r²SCAN run on ScHfAl (space group Cmmm) finished: crystallographic density D_x = 6.86 g/cc, energy above the lowest-energy combination of other phases = 130 meV per atom, E_coh per atom = 4.89 eV per atom, Fermi-level density of states = 0.84 per eV per atom
HSE06+BSE run on Tl2ZnF4 (space group I4/mmm), +1% biaxial strain parallel to (001) finished: ground-state direct-exciton binding energy = 0.608 eV, lowest photon energy hν with α ≥ 10 μm⁻¹ = 4.315 eV, optical reflectivity at a wavelength of 589 nm = 11.69 %, refractive index at 589 nm = 2.039
r2SCAN with HSE06 band edges run on ordered Ga0.75Al0.25P (space group P-43m), P self-interstitial, optimal growth conditions for forming the defect finished: formation energy at the VBM for charge state +3 = 2.88 eV, formation energy at the VBM for charge state +2 = 2.79 eV, formation energy at the VBM for charge state +1 = 2.62 eV, formation energy at the VBM for charge state 0 = 3.74 eV, formation energy at the VBM for charge state -1 = 5.02 eV
r²SCAN run on Hf3C2Bi2 (space group R-3m) finished: bulk elastic modulus = 60 GPa
r2SCAN with spin–orbit coupling run on Zn3BeTe4 (space group P-43m), electrons as charge carriers finished: Seebeck coefficient α for a doping density of 1e+18/cm³ at room temperature = -469 uV/K, Seebeck coefficient α for a doping density of 1e+19/cm³ at room temperature = -279 uV/K, Seebeck coefficient α for a doping density of 1e+20/cm³ at room temperature = -127 uV/K, Seebeck coefficient α for a doping density of 1e+21/cm³ at room temperature = -47 uV/K
HSE06 run on AlB2-type MnB2 (space group P6/mmm) finished: spin moment at the Mn site = 3.53 μ_B; vs lab value: ordered moment 2.6 μB (powder, for Mn, neutron diffraction)
r2SCAN+rVV10 run on P-6m2 TaN(11-20) on C2/c Nb2O5(100) (remark: this method failed a lab check: work of separation) finished: interface separation energy = 3.96 J m⁻²
r2SCAN with spin–orbit coupling run on ordered Bi2Te2.5S0.5 (space group Cm), p-type carriers (remark: The undoped crystal's own electrons and holes change the coefficient by 10 μV/K or more up to 10¹⁹ per cm³ at 300 K, up to 10²⁰ at 600 K and up to 10²⁰ at 900 K, and the second set's often at heavier doping and lower temperature too. Those values, of which some even have their sign reversed, hang on the gap, and on giving electrons and holes the same relaxation time. r2SCAN usually makes a gap too narrow. HSE06 gives these bands a gap of 0.04 eV) finished: maximum S²σ/τ at room temperature = 13 ×10¹⁰ W/(m K² s), maximum S²σ/τ at 600 K = 24 ×10¹⁰ W/(m K² s), maximum S²σ/τ at 900 K = 33 ×10¹⁰ W/(m K² s)
r2SCAN with HSE06 band edges run on Cu2CdGeSeS3 (space group Cm), vacancy on the Cu sublattice, optimal growth conditions for forming the defect finished: formation energy at the VBM for charge state 0 = 0.87 eV, formation energy at the VBM for charge state -1 = 0.93 eV
r²SCAN run on CaMnSn (space group P4/nmm) finished: energy offset ΔE to the next same-spin valence band = 0.00 eV
r2SCAN+U shifted to the HSE06 gap run on monoclinic Li2FeSiO4 (space group P21/c) finished: direct absorption onset at α = 1 μm⁻¹ = 4.05 eV, calculated blueshift of the absorption onset from the bandgap = 0.41 eV, direct absorption onset at α = 10 μm⁻¹ = 6.20 eV, absorption coefficient at 589 nm from direct transitions = 0.00 per μm, theoretical maximum power conversion efficiency of a 0.5 μm thick solar cell from direct absorption = 0.1 %
r2SCAN+U+rVV10 shifted to the HSE06 gap run on MnAuBr6 (space group C2/m) finished: RI (long-wavelength limit) = 2.64, optical dielectric constant = 6.99, refractive index at 589 nm = 3.21, long-wavelength birefringence = 0.672, birefringence at 589 nm = 2.098, direct absorption onset at α = 1 μm⁻¹ = 1.42 eV
HSE06 with spin–orbit coupling run on In0.1875Al0.1875Ga0.625Sb/AlSb interface grown on InAs(001) finished: electron barrier from the first layer into the second layer = 0.274 eV, hole barrier from the first layer into the second layer = 0.425 eV, calculated band gap E_g of the first layer = 0.720 eV, calculated band gap E_g of the second layer = 1.419 eV
r²SCAN run on CrRh2Zn (space group P4/mmm) finished: net spin moment = 0.0 μ_B/atom
r2SCAN+rVV10 run on Tl9GdSe6 (space group I4/m) finished: mean net atomic charge of Tl from Bader analysis = 0.46 e, mean net atomic charge of Gd from Bader analysis = 1.82 e, mean net atomic charge of Se from Bader analysis = -1.00 e
r²SCAN run on Sr3CdIrO6 (space group R-3c), temperature: 600 K finished: phonon frequency below which 50% of the heat is carried = 59 1/cm, phonon frequency below which 90% of the heat is carried = 186 1/cm
PBEsol+DMFT run on RuPdSi (space group F-43m) finished: maximum dynamically screened moment of a d shell in the paramagnetic state = 0.131 μ_B, max. instantaneous d moment = 1.460 μ_B, quasiparticle mass enhancement = 1.161
r²SCAN run on tetragonal PbTeO3 finished: principal component of the electric field gradient at the lead site = -24.7 ×10²¹ V/m², Pb quadrupolar asymmetry parameter η_Q = 0.10, principal component of the electric field gradient at the tellurium site = -44.2 ×10²¹ V/m², Te quadrupolar asymmetry parameter η_Q = 0.08
r²SCAN run on HfTa3Mn8 (space group P3m1) finished: μ_0M_s = 0.35 T, spin polarisation at the Fermi level = 22 %
r²SCAN run on LiGdYbS3 (space group C2/m) finished: average volume per atom = 21 Å³ per atom
HSE06 with spin–orbit coupling run on Ba2BN2F (space group Pnma), electrons as charge carriers finished: maximum S²σ/τ at room temperature = 14 ×10¹⁰ W/(m K² s), maximum S²σ/τ at 600 K = 35 ×10¹⁰ W/(m K² s), maximum S²σ/τ at 900 K = 49 ×10¹⁰ W/(m K² s)
r²SCAN run on CuCd2NpO6 (space group C2/m) finished: net spin moment = 0.0 μ_B/atom
r2SCAN+U run on Cs2KMoF6 (space group Fm-3m) finished: θ_CW = -1.1 K
HSE06 with spin–orbit coupling run on LaInPO (space group R-3m), p-type carriers finished: Seebeck coefficient α for a doping density of 1e+18/cm³ at room temperature = 600 uV/K, Seebeck coefficient α for a doping density of 1e+19/cm³ at room temperature = 402 uV/K, Seebeck coefficient α for a doping density of 1e+20/cm³ at room temperature = 207 uV/K, Seebeck coefficient α for a doping density of 1e+21/cm³ at room temperature = 55 uV/K